Computed values

At the HISS level, CoK2F2Br2 (C2/m, #12) shows a calculated band-gap energy of 5.7 eV. According to r2SCAN, ScNbNi6 (Pmm2) has a calculated band-gap energy of 0.0 eV. At the PBEsol level, rock salt ZnO (Fm-3m, #225) (under uniaxial strain of +0.75% in the [001] direction) shows a calculated band-gap energy of 0.9 eV. As measured, unstrained ZnO (adamantine, P63mc) has a band gap of 3.3 eV (300 K). According to HSE06, TaCl4 (C2/m, #12) has a calculated band-gap energy of 2.3 eV. At the WC level, CrSi (P21/c, #14) (under uniaxial strain of -3% in the [100] direction) shows a calculated band-gap energy of 0.0 eV. Measurements on unstrained CrSi (P213) find a band gap of 0 eV (metallic, no gap). According to HSE06, Am2BaK2O7 (I4/mmm, #139) has a calculated band-gap energy of 2.9 eV. At the PBEsol level, Ti10B5CSi4 (Pm, #6) (under uniaxial strain of +0.5% in the [100] direction) shows a calculated band-gap energy of 0.0 eV. At the HSE06 level, Zn2HgCdTe4 (Pm, #6) shows a calculated band-gap energy of 1.4 eV. At the r2SCAN0 level, AlIn2N3 (Imm2) shows a calculated band-gap energy of 2.5 eV. According to HSE06, Na3PaNp2Te6 (C2/m) has a calculated band-gap energy of 0.0 eV. According to vdW-DF3-opt2, GaHg3La4 (R-3m, #166) has a calculated band-gap energy of 0.0 eV. At the HSE06 level, PaPb2K3S6 (C2/m, #12) shows a calculated band-gap energy of 2.7 eV. According to PBEsol, SnAuAg2 (P3m1, #156) has a calculated band-gap energy of 0.0 eV. At the HSE06 with spin-orbit coupling level, ScBiTe3 (R3m, #160) shows a calculated band-gap energy of 0.0 eV. At the optB88-vdW level, In2Sb2Se3Te3 (P2/m, #10) (keeping the Bi2Sb2Se3Te3 lattice) shows a calculated band-gap energy of 0.0 eV. According to HSE06, La2MgY (Fm-3m, #225) has a calculated band-gap energy of 0.0 eV. At the HSE06 level, CoNa2F4 (Pbam, #55) shows a calculated band-gap energy of 5.1 eV. At the HSE06+D3 level, ZrS3 (P21/m, #11) (under uniaxial strain of -2.25% in the [001] direction) shows a calculated band-gap energy of 2.0 eV. As measured, unstrained ZrS3 (P21/m) has an optical gap of 2.0 eV (rounded literature value). According to r2SCAN, HoCrO4F (C2/m) (remark: 4f levels left out) has a calculated band-gap energy of 2.6 eV. At the r2SCAN level, InNi8Ca3 (R3m, #160) (pressurized to 20 GPa) shows a calculated band-gap energy of 0.0 eV. According to GW (G₀W₀@r2SCAN), Mg2AsN3 (Cmc21, #36) has a calculated band-gap energy of 4.7 eV. At the an optimally tuned hybrid with spin-orbit coupling level, anti-Ruddlesden–Popper Ca4As2O (I4/mmm) shows a calculated band-gap energy of 2.2 eV. According to r2SCAN, a (10-10) film of AuBi (about 12 Å thick, with Sb for the outermost Bi) has a calculated band-gap energy of 0.0 eV. At the TASK level, Ga2STe2 (Imm2) shows a calculated band-gap energy of 2.5 eV.